cubic perovskite RbMgF3 in Pm-3m
functional: r²SCAN
ε∞: 2.14
ionic dielectric constant ε_ion: 3.63
refractive index: 1.46
birefringence: 0.000
normal-incidence reflectivity from ε∞: 0.036
electronic polarisability: 4.41 Å³ per formula unit

orthorhombic ZnSeO3 (zinc selenite) in Pnma
functional: HSE
ε∞: 3.93
refractive index: 1.98
birefringence: 0.141
normal-incidence reflectivity from ε∞: 0.109
electronic polarisability: 6.76 Å³ per formula unit

orthorhombic bismuth chromite
functional: r2SCAN+U and HSE06
ε∞: 6.53
ionic dielectric constant ε_ion: 89.5
refractive index: 2.55
birefringence: 0.037
normal-incidence reflectivity from ε∞: 0.191
electronic polarisability: 9.02 Å³ per formula unit

hexagonal AlTe (aluminum monotelluride) in P63/mmc
functional: r2SCAN and r2SCAN+rVV10
ε∞: 7.07
ionic dielectric constant ε_ion: 1.42
refractive index: 2.66
birefringence: 0.363
normal-incidence reflectivity from ε∞: 0.205
electronic polarisability: 10.0 Å³ per formula unit

monoclinic Ca2MnHfO6 in P21/c
functional: r2SCAN+U and HSE06
ε∞: 4.88
ionic dielectric constant ε_ion: 18.2
refractive index: 2.21
birefringence: 0.016
normal-incidence reflectivity from ε∞: 0.142
electronic polarisability: 15.5 Å³ per formula unit

orthorhombic Ba4GeSiS8 in Pmc21
functional: HSE
ε∞: 4.72
refractive index: 2.17
birefringence: 0.078
normal-incidence reflectivity from ε∞: 0.137
electronic polarisability: 48.8 Å³ per formula unit

rhombohedral ZnAlSbTe in R3m
functional: HSEsol
ε∞: 8.73
frequency of the lowest-lying optic mode at the zone centre: 47 cm-1
highest phonon frequency at Γ with the non-analytical term correction: 343 cm-1

trigonal SrAgRhF6 in P312
functional: r²SCAN
remark: has imaginary modes
ε∞: 2.54
refractive index: 1.59
birefringence: 0.082
normal-incidence reflectivity from ε∞: 0.052
electronic polarisability: 11.6 Å³ per formula unit
highest polar longitudinal optical phonon frequency: 553 cm-1

monoclinic Y2ScIn3Se6 in C2/m
functional: HSE
ε∞: 8.72
refractive index: 2.95
birefringence: 0.256
normal-incidence reflectivity from ε∞: 0.244
electronic polarisability: 55.7 Å³ per formula unit

monoclinic AgMg2InS4 in Cm
functional: HSE
ε∞: 4.72
refractive index: 2.17
birefringence: 0.006
normal-incidence reflectivity from ε∞: 0.137
electronic polarisability: 24.9 Å³ per formula unit

monoclinic GaAl2N3 in Cc
functional: r²SCAN
ε∞: 4.61
ionic dielectric constant ε_ion: 3.95
refractive index: 2.15
birefringence: 0.002
normal-incidence reflectivity from ε∞: 0.133
electronic polarisability: 8.40 Å³ per formula unit
experiment: GaAl2N3 (alloy, P63mc): refractive index = 2.176 (film, in the basal plane, prism coupling at 632.8 nm)

InCr5Se8 in Cm
functional: HSE
ε∞: 11.7
refractive index: 3.42
birefringence: 0.389
normal-incidence reflectivity from ε∞: 0.300
electronic polarisability: 56.9 Å³ per formula unit

CuAlTeSe in Cc
functional: HSE
ε∞: 7.13
refractive index: 2.67
birefringence: 0.008
normal-incidence reflectivity from ε∞: 0.207
electronic polarisability: 15.6 Å³ per formula unit

tetragonal Ta2Ir2InSb in I-42d
functional: r²SCAN
ε∞: 17.2
ionic dielectric constant ε_ion: 8.52
refractive index: 4.15
birefringence: 0.012
normal-incidence reflectivity from ε∞: 0.374
electronic polarisability: 23.9 Å³ per formula unit

monoclinic MnFeV4O12 in C2
functional: HSE
ε∞: 4.20
refractive index: 2.05
birefringence: 0.036
normal-incidence reflectivity from ε∞: 0.118
electronic polarisability: 30.7 Å³ per formula unit

monoclinic BaSb2B4O12 in C2/c
functional: r²SCAN
ε∞: 3.06
ionic dielectric constant ε_ion: 6.01
refractive index: 1.75
birefringence: 0.091
normal-incidence reflectivity from ε∞: 0.074
electronic polarisability: 21.8 Å³ per formula unit

orthorhombic Cs5Nb2S4Cl9 in Immm
functional: HSE
ε∞: 3.16
refractive index: 1.78
birefringence: 0.088
normal-incidence reflectivity from ε∞: 0.078
electronic polarisability: 60.1 Å³ per formula unit

monoclinic CaVF5 in C2/c
functional: r2SCAN+U and HSE06
ε∞: 2.13
ionic dielectric constant ε_ion: 4.15
refractive index: 1.46
birefringence: 0.044
normal-incidence reflectivity from ε∞: 0.035
electronic polarisability: 6.61 Å³ per formula unit

NiSnF6 in R-3
functional: PBEsol+U
ε∞: 2.41
ionic dielectric constant ε_ion: 2.80
refractive index: 1.55
birefringence: 0.014
normal-incidence reflectivity from ε∞: 0.047
electronic polarisability: 8.12 Å³ per formula unit

orthorhombic HgCd2SeS2 in Cmc21
functional: HSE
ε∞: 6.16
refractive index: 2.48
birefringence: 0.030
normal-incidence reflectivity from ε∞: 0.181
electronic polarisability: 23.8 Å³ per formula unit

trippkeite (copper(II) metaarsenite)
functional: HSE
ε∞: 3.58
refractive index: 1.89
birefringence: 0.201
normal-incidence reflectivity from ε∞: 0.095
electronic polarisability: 11.5 Å³ per formula unit
experiment: refractive index = 1.9 (in the basal plane, mineral optics in visible light)

iodosodalite (Na4Al3Si3O12I)
functional: r²SCAN
ε∞: 2.35
ionic dielectric constant ε_ion: 2.89
refractive index: 1.53
birefringence: 0.000
normal-incidence reflectivity from ε∞: 0.044
electronic polarisability: 27.1 Å³ per formula unit

tetragonal Bi2MgO4 in P42/mbc
functional: r²SCAN
ε∞: 4.59
ionic dielectric constant ε_ion: 8.07
refractive index: 2.14
birefringence: 0.021
normal-incidence reflectivity from ε∞: 0.132
electronic polarisability: 14.7 Å³ per formula unit